By experiment, one obtains for C8H6Cl2LiN2O5 (P-1, Z = 2, 120 K, diffraction) a unit-cell volume of 579.3 Å³.
Measurements on Mn3Sn (hexagonal DO19, P63/mmc, 8 atoms per cell) yield a unit-cell volume of 125.7 Å³.
By experiment, one obtains for SrI2(H2O)6 (J1_3 type, P321, Z = 1) a unit-cell volume of 271 Å³.
By experiment, one obtains for Cd2SeO3F2 (Pnma, Z = 4, 153 K, diffraction) a unit-cell volume of 472.4 Å³.
Measurements on P2O5 (Pnma, 28 atoms per cell, 233 K, diffraction) yield a unit-cell volume of 322 Å³.
Measurements on KO2 (tetragonal CaC2 type, I4/mmm, Z = 2, 298 K) yield a unit-cell volume of 109 Å³.
By experiment, one obtains for LiMoO2 (R-3m, hexagonal axes, Z = 3, neutron powder diffraction) a unit-cell volume of 110.1 Å³.
By experiment, one obtains for Be3Al2Si6O18 (beryl, P6/mcc, 58 atoms per cell, 298 K, X-ray diffraction) a unit-cell volume of 676 Å³.
Measurements on Ga3Tb (β, Cu3Au type, Pm-3m, 4 atoms per cell) yield a unit-cell volume of 78.68 Å³.
Measurements on RbCa2Ta3O10 (P4/mmm, 16 atoms per cell, diffraction) yield a unit-cell volume of 223.8 Å³.
By experiment, one obtains for KTiAsO5 (Pna21, Z = 8, diffraction) a unit-cell volume of 931.6 Å³.
Measurements on H12C5SN2 (C2/c, Z = 4, 100 K, diffraction) yield a unit-cell volume of 715.1 Å³.
By experiment, one obtains for EuGa2Al2 (tetragonal ordered BaAl4-type, Al on 4d and Ga on 4e, I4/mmm, 10 atoms per cell, 90 K, single crystal X-ray diffraction) a unit-cell volume of 204.8 Å³.
Measurements on Sr2MnO2Cl2 (I4/mmm, 14 atoms per cell, 150 K, neutron powder diffraction) yield a unit-cell volume of 250.2 Å³.
Measurements on Sr(NO3)2 (pyrite-like, Pa-3, Z = 4) yield a unit-cell volume of 476.4 Å³.
By experiment, one obtains for Eu3As2S8 (R-3c, hexagonal axes, Z = 6, 293 K, diffraction) a unit-cell volume of 2054 Å³.
By experiment, one obtains for AgFeS2 (chalcopyrite, I-42d, Z = 4, 298 K) a unit-cell volume of 330 Å³.
Measurements on Ca3H32C4P2O26 (P-1, Z = 1, 150 K, diffraction) yield a unit-cell volume of 598.5 Å³.
By experiment, one obtains for TcAl12 (body-centred cubic, Im-3, Z = 2) a unit-cell volume of 426.4 Å³.
By experiment, one obtains for SiBr2 (C2/c, 72 atoms per cell, 250 K, diffraction) a unit-cell volume of 2479 Å³.
By experiment, one obtains for CuY3GeS7 (hexagonal, P63, Z = 2) a unit-cell volume of 482.9 Å³.
Measurements on Tb3Al2 (Zr3Al2 type, P42/mnm, 20 atoms per cell) yield a unit-cell volume of 515.7 Å³.
By experiment, one obtains for Mn5PB2 (I4/mcm, 32 atoms per cell, 295 K, X-ray powder diffraction) a unit-cell volume of 320.6 Å³.
By experiment, one obtains for Zn (hcp, P63/mmc, 2 atoms per cell, 298 K) a unit-cell volume of 30.27 Å³.